First-principles data

When γ′-Ni3Al in Pm-3m is calculated with PBEsol, the spin contribution to the Ni magnetic moment is 0.26 Bohr magnetons. As measured, it has an ordered moment of 0.075 μB (cubic Cu3Au type (L1_2), for Ni, magnetisation).

We ran r2SCAN on millerite (NiS) in R3m and found that its spin contribution to the Ni magnetic moment is 0.64 Bohr magnetons. Experiment gives NiS (B8 (NiAs type), P63/mmc) an ordered moment of 1.5 μB (for Ni, at 0 K).